DFT results

compound	symmetry	case	expt.	functional	remark	result
tetragonal Ga3NP2	I-4m2	+0.75% isotropic strain within the (001) plane	-	DFT (PBEsol)	-	lowest optical-branch frequency at the BZ center (negative for an imaginary mode) 89.98 cm^-1; average lattice thermal conductivity at room temperature 28.13 W/(m K); lattice contribution to the thermal conductivity normal to the c axis at room temperature 30.56 W/(m K); mean κ_lat of the monoisotopic crystal at room temperature 28.97 W/(m K)
orthorhombic Li4Sr3Sb4	Immm	-	-	PBEsol with the coupling to phonons	-	electronic specific heat coefficient γ 5.51 mJ/(mol K²)
NbAs	I41md	at 10 GPa	NbAs (I41md) at ambient pressure: a = 3.45, c = 11.671 Å (single crystal, 295 K, single-crystal X-ray diffraction); NbAs (tetragonal, I41md) at ambient pressure: density = 7.93 g/cm³	DFT (PBEsol)	-	a 3.392 Å; c-axis lattice parameter 11.33 Å; crystal density 8.547 g/cc; average nearest-neighbour interatomic distance 2.562 Å; shortest As–neighbor distance in the first coordination shell 2.562 Å; longest As bond length in the first coordination shell 2.567 Å
cubic TaO	Pm-3m	-	-	DFT (LDA)	-	lowest optical-branch frequency at the BZ center (negative for an imaginary mode) 119.6 cm^-1
Mg2MnPBr3	P-3m1	-	-	r2SCAN+rVV10	-	maximum atomic magnetic moment μ_max 3.48 Bohr magnetons; energy of the lowest non-ferromagnetic order relative to the ferromagnetic state -356 meV per magnetic atom
orthorhombic SrHgHf2O6	Imm2	-	-	hybrid DFT (HSE06)	-	theoretical energy gap 3.03 eV
tetragonal CePd4In3	P4/mmm	-	-	DFT (PBE)	-	rigidity modulus 16.8 GPa; elastic modulus 48 GPa
trigonal CaGaSiH	P3m1	+3% isotropic strain within the (0001) plane	unstrained CaGaSiH (P3m1): a = 4.091, c = 4.763 Å (diffraction)	DFT (PBEsol)	-	a 4.175 Å; c-axis lattice parameter 4.523 Å; crystal density 3.378 g/cc; shortest Ca–neighbor distance in the first coordination shell 2.425 Å; longest Ca bond length in the first coordination shell 2.425 Å
monoclinic Au2ReBr6	C2/m	-	-	r2SCAN+rVV10	-	average volume per atom 29.0 Å^3/atom
rhombohedral Li4AlH3O2	R-3m	-	-	r2SCAN+D4	-	theoretical energy gap 4.26 eV
tetragonal LuBi2O4I	P4/mmm	-	-	hybrid DFT (HSE06)	-	theoretical direct gap E_g^dir 2.74 eV
tetragonal NaLaSb	P4/nmm	-	-	DFT (r2SCAN)	-	E_form -0.94 eV/atom
Mg2Si	Fm-3m	-1.5% uniaxial strain along [001]	unstrained Mg2Si (antifluorite, Fm-3m): band gap = 0.77 eV (0 K, indirect)	PW91	doubtful: the gap is so narrow that the bands may be crossed or inverted	theoretical energy gap 0.13 eV
cubic CaZrPt	F-43m	-	-	DFT (PBEsol)	-	average volume per atom 23.9 Å^3/atom
chalcopyrite ZnSiAs2	I-42d	-	-	DFT (r2SCAN)	-	m*_DOS,e 0.66 m_0; m*_e along the lightest axis 0.31 m_0; maximum directional electron effective mass 0.49 m_0; energy separation to the next conduction band at the CBM 0.23 eV; hole DOS mass 0.40 m_0; smallest principal effective mass of holes 0.29 m_0
rhombohedral ThPt5Sb	R-3m	-	-	DFT (r2SCAN)	-	net magnetization 0.00 μB/atom
hexagonal CoPd	P-6m2	double counting: fixed, kelvin: 600	-	PBEsol+DMFT at 600 K with a fixed double counting	-	relative DMFT spectral weight of the magnetic ions at the poorer gap edge (taken as 0 for no gap or a gap set by a wide band) 0.0 %
B-Ta2O5	-	-	Ta2O5 (Pmmm): volume = 12.73 Å³/atom (diffraction)	DFT (r2SCAN)	-	average volume per atom 12.0 Å^3/atom
tetragonal KU2O6	P4bm	-	-	r2SCAN+U	-	net magnetization 0.00 μB/atom
rhombohedral LiLaS2	R-3m	-	-	r2SCAN+rVV10	-	E_form -2.09 eV/atom
trigonal Na3ErCl6	P-3c1	-	-	DFT (r2SCAN)	4f levels left out	theoretical direct gap E_g^dir 6.07 eV
tetragonal KMn2SbTe	I4mm	-	-	a study of an altermagnet's splitting in HSE06 (with r2SCAN+rVV10's k-mesh correction)	from a coarse k-mesh	HSE06 mean altermagnetic band splitting 0.243 eV
tetragonal ordered Hf0.5Ti0.5O2	I-4m2	at p = 12 GPa	Hf0.5Ti0.5O2 (orthorhombic, Pbcn): optical gap = 3.42 eV (nanostructure, nanocrystalline sputtered film, allowed indirect transition, optical transmission)	hybrid DFT (HSE06)	-	theoretical energy gap 3.73 eV
tetragonal SrRh2P2	I4/mmm	-	-	DFT (LDA)	-	average volume per atom 17.5 Å^3/atom
MgZn2O3	I4/mmm	-1.5% uniaxial strain along [001]	-	DFT (PBEsol)	-	a 3.025 Å; c-axis lattice parameter 12.54 Å; crystal density 5.880 g/cc; average nearest-neighbour interatomic distance 2.086 Å; shortest O–neighbor distance in the first coordination shell 2.079 Å; longest O bond length in the first coordination shell 2.139 Å
orthorhombic TlZnCl3	P212121	-	-	r2SCAN+rVV10	-	crystal density 4.59 g/cc; E_hull (compound itself excluded from the hull) 5 meV/atom; cohesion energy 2.95 eV/atom
tetragonal Li3Mn2As2	P4mm	-	-	DFT (r2SCAN)	-	crystal density 4.24 g/cc; cohesion energy 2.99 eV/atom; Fermi-level density of states 0.05 per eV per atom
cubic UOs	Pm-3m	-	-	DFT (r2SCAN)	-	crystal density 18.05 g/cc; E_hull (compound itself excluded from the hull) 170 meV/atom; cohesion energy 6.82 eV/atom
orthorhombic Pd2Ga	Pnma	-	-	r2SCAN+rVV10	-	net magnetization 0.00 μB/atom
trigonal TlPd2Se3	P-3m1	-	-	DFT (PBE)	-	E_form -0.40 eV/atom
CaF2-type NiSi2	-	-	volume = 13.17 Å³/atom (diffraction)	DFT (r2SCAN)	-	average volume per atom 13.0 Å^3/atom
hexagonal LiF·3H2O	P6322	-	-	r2SCAN+rVV10	-	crystal density 1.49 g/cc; E_hull (compound itself excluded from the hull) 33 meV/atom; cohesion energy 3.70 eV/atom